DFT results

YHfSn (I4/mmm, tetragonal) by GGA-PBEsol => calculated band gap 0.00 eV
In$_2$HfTeO$_8$ (Cmmm, orthorhombic) by HSE => calculated band gap 3.01 eV
GaGeO$_3$ (P-31m, trigonal) by SCAN+rVV10 => calculated band gap 2.84 eV
Rb$_2$TiP$_2$ (Ibam, orthorhombic) by HSE => calculated band gap 1.06 eV
ordered Hf$_{0.5}$Zr$_{0.5}$O$_2$ (Pmn2$_1$, orthorhombic), +3% uniaxial strain along [100], other dimensions held by DD-r²SCANH => calculated band gap 5.40 eV
Ba$_2$GdNpO$_6$ (Fm-3m, cubic) by r²SCAN+U => calculated band gap 1.57 eV
In2PAs (P3m1), +1.2% biaxial strain in the (0001) plane by HSE => calculated band gap 0.55 eV
Ca$_2$La$_4$In$_2$SO (I4/mmm, tetragonal) by HSE => calculated band gap 0.00 eV
K$_2$CdGe (Cmcm, orthorhombic) by r²SCAN0 => calculated band gap 1.13 eV
CaCo2 (Fd-3m) by HSE => calculated band gap 0.00 eV
C$_5$H$_4$N$_2$O$_5$Sr (P2$_1$/c, monoclinic) by HSE => calculated band gap 4.75 eV
Sr$_2$AuAs (R-3m, rhombohedral) by sX-LDA => calculated band gap 0.46 eV
CoFeF5 (Immm) by HSE => calculated band gap 3.60 eV
PtPdIn (C2/m), (010) surface, 8.2 Å film by HSE => calculated band gap 0.00 eV
Sn4S5Se3 (Pm) by vdW-DF-C09 => calculated band gap 0.85 eV; vs experiment: SnS1.25Se0.75 (alloy, P-3m1): optical gap 1.71 eV (300 K, piezoreflectance)
AgIrAsO6 (P-31c) by r²SCAN => calculated band gap 0.00 eV
ScHf$_3$N$_4$ (Pm-3m, cubic) by r²SCAN => calculated band gap 0.00 eV
TaV$_6$Mo$_5$ (Cmmm, orthorhombic) by r²SCAN => calculated band gap 0.00 eV
Sc$_4$FeRh (C2/c, monoclinic) by r²SCAN => calculated band gap 0.00 eV
LaCuCoP$_2$ (100) surface (I-4m2, tetragonal), 7.9 Å film by HSEsol => calculated band gap 0.00 eV
T′-La2PdO4 (I4/mmm) by HSE => calculated band gap 0.57 eV
YAlSeS$_2$ (Pnma, orthorhombic) by evGW0 => calculated band gap 3.24 eV
Zr$_2$P$_2$O (C2/m, monoclinic), -2% biaxial strain in the (100) plane by HISS+SOC => calculated band gap 0.00 eV
MgAlAsSe (R3m) by DD-r²SCANH with spin-orbit coupling => calculated band gap 3.09 eV